Q: What does DD-r²SCANH with spin-orbit coupling give for CsYHgSe3 (Cmcm)?
A: The calculated band-gap energy is 2.8 eV.
In the lab, CsYHgSe3 (Cmcm) shows a band gap of 2.54 eV (single crystal, (001) face, single-crystal optical absorption).

Task: estimate the GW (G₀W₀@PBE) result for zinc-blende InP (F-43m).
Answer: calculated band-gap energy 1.2 eV
When InP (F-43m) is measured, the band gap is 1.35 eV (cubic (-43m)).

Q: What does HSE06 give for TbZnSbO (P4/nmm) (remark: 4f levels left out)?
A: The calculated band-gap energy is 0.8 eV.

Task: estimate the r²SCAN+rVV10 result for Be2I3Br (P222_1).
Answer: calculated band-gap energy 4.3 eV

Q: What does PBE give for Ga5PAs4(11-20) (R3m) (4.0 Å thin film)?
A: The calculated band-gap energy is 1.6 eV.
Measurements on bulk GaP0.2As0.8 (alloy, F-43m) find a band gap of 1.65 eV (300 K, direct, electroreflectance).

Q: What does HSE06@PBE give for wurtzite ZnTe (P6_3mc)?
A: The calculated band-gap energy is 2.2 eV.
In the lab, ZnTe (P63mc) shows a band gap of 2.3 eV (nanostructure, micro-photoluminescence of single nanowires at room temperature).

Task: estimate the an optimally tuned hybrid with spin-orbit coupling result for Nb2O3BrCl3 (Pna2_1).
Answer: calculated band-gap energy 4.6 eV

Q: What does HSE06 give for NiAlO3 (R3)?
A: The calculated band-gap energy is 1.8 eV.